Calculated properties

| Crystal | Space group | System | measured | Theory | Cell volume per atom [Å3/atom] |
|---|---|---|---|---|---|
| AuTlCl4 | C2/m | - | AuTlCl4 (C2/c): volume 28.26 Å³/atom (diffraction) | r2SCAN+rVV10 | 28.5 |
| Mn4P3 | C2/m | at 3 GPa | - | r2SCAN meta-GGA | 12.4 |
| Ta₂O₅ | C2/m, No. 12 | 6 GPa | Ta2O5 (Pmmm) at ambient pressure: volume 12.73 Å³/atom (diffraction) | HSE06 hybrid DFT | 13.0 |
| Mn5V4O12 | C2/c | - | - | r2SCAN+U | 11.1 |
| K₃Sc₃CrTe₈ | R-3m, No. 166 | - | - | r2SCAN+rVV10 | 32.8 |
| SrCuH₄ | I4/mcm, No. 140 | - | - | SevenNet-0 (machine-learned potential) | 12.2 |
| TaAlGe | C2/c | - | - | r2SCAN meta-GGA | 16.2 |
| HfCoNiSi₂ | Cccm, No. 66 | (001)-plane biaxial strain: -1.2% | - | MACE-MPA-0 (machine-learned potential) | 13.4 |
| Sr2Ni4InSb3 | P-4m2 | - | - | r2SCAN meta-GGA | 20.5 |
| KTlI₂ | R-3m, No. 166 | 8 GPa | - | N12 | 32.4 |
| LaHoPdSe₃ | P2₁/m, No. 11 | - | - | r2SCAN meta-GGA | 24.2 |
| ScGaGeTe | P21/m | 2 + 2 superlattice | - | PET-OMat-S (machine-learned potential) | 24.7 |
| CoNi6Cu | P4/mmm | - | - | r2SCAN meta-GGA | 10.6 |
| TaTe₄ | P4/mcc, No. 124 | - | TaTe4 (P4cc): volume 28.89 Å³/atom (diffraction) | GGA-PBEsol | 28.7 |
| MgCd4Se5 | I-4m2 | - | - | GGA-PBEsol | 27.7 |
| MgIr8Al7 | P4/mmm | - | - | r2SCAN meta-GGA | 13.5 |